Calculated properties

Within r²SCAN+U, Ag1 Cl6 Mn1 Rh1 (P-31c, No. 163) is found to have an average electron effective mass of 2.70 mₑ. Within rVV10, SiTe (Cm) (remark: doubtful: the gap is so narrow that the bands may be inverted) is found to have an average electron effective mass of 0.40 mₑ. Na2Mg2P3O9N (P213) was studied in r2SCAN, where its average electron effective mass equals 0.50 mₑ. In1 La2 O6 Y1 (P2$_1$/c, No. 14) was studied in r2SCAN, where its average electron effective mass equals 0.64 mₑ. Within r²SCAN+rVV10, Fr2 I6 La1 Tl1 (Fm-3m, No. 225) is found to have an average electron effective mass of 49.00 mₑ. Experimentally, Bi2S3 (Pnma) has an electron mass of 0.76 m_e (polycrystal, 3.4e+19 carriers per cm³, 295 K). Within rev-vdW-DF2, stibnite-type bismuth trisulfide ((100) in-plane biaxial strain of +1.5%) is found to have an average electron effective mass of 0.42 mₑ. As1 In2 Li1 S2 (I-4m2, No. 119) was studied in LAK, where its average electron effective mass equals 0.17 mₑ. Al1 O6 W1 Y1 (P-31c, No. 163) was studied in r2SCAN, where its average electron effective mass equals 1.40 mₑ. Within PBEsol, Se3 Sr2 (P-1, No. 2) is found to have an average electron effective mass of 0.30 mₑ. As1 Mg2 N3 (Cmc2$_1$, No. 36) was studied in PBEsol+D3(BJ), where its average electron effective mass equals 0.28 mₑ. magnesium indate (MgIn$_2$O$_4$) (Cmce, No. 64) was studied in HSE06, where its average electron effective mass equals 0.25 mₑ. As1 Ca1 Pd1 (Pnma, No. 62) was studied in r2SCAN, where its average electron effective mass equals 0.52 mₑ. Within rVV10, Mg1 S2 Sn1 (P6$_3$mc, No. 186) is found to have an average electron effective mass of 0.42 mₑ. F6 K1 Ti1 Tl1 (P312, No. 149) was studied in r2SCAN, where its average electron effective mass equals 24.00 mₑ. Within LDA, Ge1 O4 Pt1 (I4$_1$md, No. 109) is found to have an average electron effective mass of 0.45 mₑ. Lu1 Ni1 O3 Rb1 (Cmcm, No. 63) was studied in r²SCAN+U, where its average electron effective mass equals 7.00 mₑ. Within r2SCAN, Al1 Cs2 H6 Na1 (Fm-3m, No. 225) is found to have an average electron effective mass of 0.40 mₑ. Bi1 Cu1 F6 (C2/m, No. 12) was studied in r²SCAN+rVV10, where its average electron effective mass equals 10.00 mₑ. Mg2In2Se5 (P-3m1) was studied in r²SCAN+rVV10, where its average electron effective mass equals 0.16 mₑ. Within r²SCAN+rVV10, Na2 Po2 Zn1 (Ibam, No. 72) is found to have an average electron effective mass of 0.14 mₑ. Ag2 Rb2 S1 Se1 (Amm2, No. 38) was studied in r²SCAN+rVV10, where its average electron effective mass equals 0.52 mₑ. Within r²SCAN+rVV10, C$_{16}$H$_{24}$O$_6$ (P-1, No. 2) is found to have an average electron effective mass of 3.80 mₑ. Co1 Nb1 Si1 (F-43m, No. 216) was studied in AM05, where its average electron effective mass equals 0.20 mₑ. Within r²SCAN+U, Au2 Mg1 Mn1 O6 (C2/c, No. 15) is found to have an average electron effective mass of 3.50 mₑ. A 2D sheet of Cl4 Li1 Tl1 (C2/m, No. 12) (3-layer slab) was studied in r²SCAN+D4, where its average electron effective mass equals 0.52 mₑ. Within r²SCAN+D3(BJ), C$_2$H$_{12}$Ga$_2$N$_2$ (P2$_1$/c, No. 14) (P = 1 GPa) (remark: doubtful) is found to have an average electron effective mass of 1.56 mₑ. C$_{11}$H$_{15}$N$_5$O$_6$ (P2$_1$, No. 4) was studied in r²SCAN+rVV10, where its average electron effective mass equals 13.00 mₑ. Within r2SCAN, NaZn2GaS4 (I-42m) is found to have an average electron effective mass of 0.23 mₑ. Bi2 K8 Te1 (Immm, No. 71) was studied in r²SCAN+rVV10, where its average electron effective mass equals 0.17 mₑ. Be1 Cd5 S6 (P3m1, No. 156) was studied in r2SCAN, where its average electron effective mass equals 0.19 mₑ. Within HSEsol, Cu1 F1 Se1 Sr1 (P4/nmm, No. 129) (constrained to the SrCuSF lattice) is found to have an average electron effective mass of 0.30 mₑ. Within r2SCAN, Ag1 Al5 Se8 (F-43m, No. 216) is found to have an average electron effective mass of 0.14 mₑ.